As4 Au4 Ba3 [C2/m, #12] by r2SCAN+rVV10 → 5p orbital population per Ba atom (occupied states) 6.0, centre of gravity of the occupied Ba 5p states with respect to the Fermi energy -13.89 eV, 5d orbital population per Au atom (occupied states) 9.7, centre of gravity of the occupied Au 5d states with respect to the Fermi energy -4.94 eV, 4s orbital population per As atom (occupied states) 1.8, centre of gravity of the occupied As 4s states with respect to the Fermi energy -11.21 eV
Co2 La1 Zn1 [R-3m, #166] by r²SCAN → Fermi-level density of states 0.58 per eV per atom
Ag2 Au7 Zn2 [P-1, #2] by r²SCAN → principal component of the electric field gradient at the silver site -3.57 ×10²¹ V/m², asymmetry parameter η of the Ag EFG tensor 0.91, principal component of the electric field gradient at the zinc site 4.72 ×10²¹ V/m², asymmetry parameter η of the Zn EFG tensor 0.92, absolute value of eQV_zz/h at the zinc nucleus 13.9 MHz, frequency of the uppermost Zn NQR line 3.73 MHz
Co1 Zr2 [I4/mcm, #140] by r²SCAN → cell parameter a 6.317 Å, c 5.598 Å [experiment: a = 6.364, c = 5.518 Å (diffraction)]
(110)-oriented Cd1 Sn4 Te5 surface [I4, #79], film 20.9 angstroms in thickness by r²SCAN → mean nearest-neighbor separation 2.988 Å, extent of the slab's atomic coordinates along the surface normal 19.24 Å, min. internuclear distance 2.877 Å
Ga4 Sc1 Y1 [F-43m, #216] by r²SCAN → interband imaginary permittivity ε″ at 3 eV 20, interband imaginary permittivity ε″ at 5 eV 8.7
Ba2Sr(BO3)2 [C2/m], holes by HSE06+SOC → (PF/τ)_max (300 K) 11 ×10¹⁰ W/(m K² s), (PF/τ)_max (600 K) 22 ×10¹⁰ W/(m K² s), (PF/τ)_max (900 K) 23 ×10¹⁰ W/(m K² s)
ordered BeGe0.5Si0.5As2 [I-4, #82], silicon-site vacancy (V_Si) by r2SCAN with HSE06 band edges → number of unpaired electrons in the +1 charge state 1, number of unpaired electrons in the 0 charge state 0.00